First-principles data

compound & space group & case & method & calculated bandgap energy [eV] & measured \\
\hline
ordered CdS0.6Se0.4 & I-4m2, No. 119 & ε_[001] = -2%, uniaxial & optB86b-vdW & 0.7 & - \\
Ru2CuAl6 & C2/c, No. 15 & -1.5% uniaxial deformation along [010], cell otherwise fixed & DFT (PBEsol) & 0.0 & - \\
MnNp3N6 & Cmc2_1, No. 36 & - & HSE06 hybrid DFT & 0.2 & - \\
SrFeF5 & P2_1/c, No. 14 & - & HSE06 hybrid DFT & 5.1 & - \\
KPb2(CO3)2F & P6_3/mmc, No. 194 & - & HSE06 hybrid DFT & 4.5 & band gap 3.9 eV (UV-vis absorption edge) \\
AlVO4 & F-43m, No. 216 & (001) in-plane biaxial strain of -1% & HSE06 hybrid DFT & 5.1 & - \\
InF & P4/nmm, No. 129 & - & HSE06 hybrid DFT & 0.0 & - \\
27R-SiC & R3m, No. 160 & - & r2SCANh & 3.0 & SiC (6H): band gap 3.02 eV (below 5 K) \\
Cu2Ni3Sn2 & C2/m, No. 12 & - & OFR2 & 0.0 & - \\
YLaAl2O6 & R-3 & - & r2SCAN+rVV10 & 4.5 & - \\
Pt2GeSi2 & P21/m & - & HSE06 hybrid DFT & 0.0 & - \\
Pb2Ti3O8 & C2/m, No. 12 & - & HSE06 hybrid DFT & 3.1 & - \\
Pt2CuAl3 & P4/mmm, No. 123 & - & optB86b-vdW & 0.0 & - \\
NbMoTe4 & C2/m, No. 12 & - & HSE06 hybrid DFT & 0.0 & - \\
MgPtPd2 & P4/mmm, No. 123 & (001) in-plane biaxial strain of +1% & DFT-LDA & 0.0 & - \\
Li2PdSn & F-43m, No. 216 & - & r2SCAN+rVV10 & 0.0 & - \\
Ba5As2O2 & Ima2, No. 46 & - & HSE06 hybrid DFT & 1.7 & - \\
In2W3O12 & Pbcn & - & DFT (PBEsol) & 4.5 & - \\
KCoRhSe3 & P2_1/m, No. 11 & - & HSE06 hybrid DFT & 1.7 & - \\
Ca2FePbO6 & I4/m, No. 87 & in the Sr2FePbO6 lattice & DFT-LDA & 0.0 & - \\
(ClO2)BF4 & Cc & - & HSE06 hybrid DFT & 4.1 & - \\
Ag4Al & I4/m & (110) surface, 13.5 Å film & HISS & 0.0 & - \\
Mn3Co3Ga2 & R3m & - & r2SCAN meta-GGA & 0.0 & - \\
BaEuSi & Pnma, No. 62 & - & HSE06 hybrid DFT & 0.1 & - \\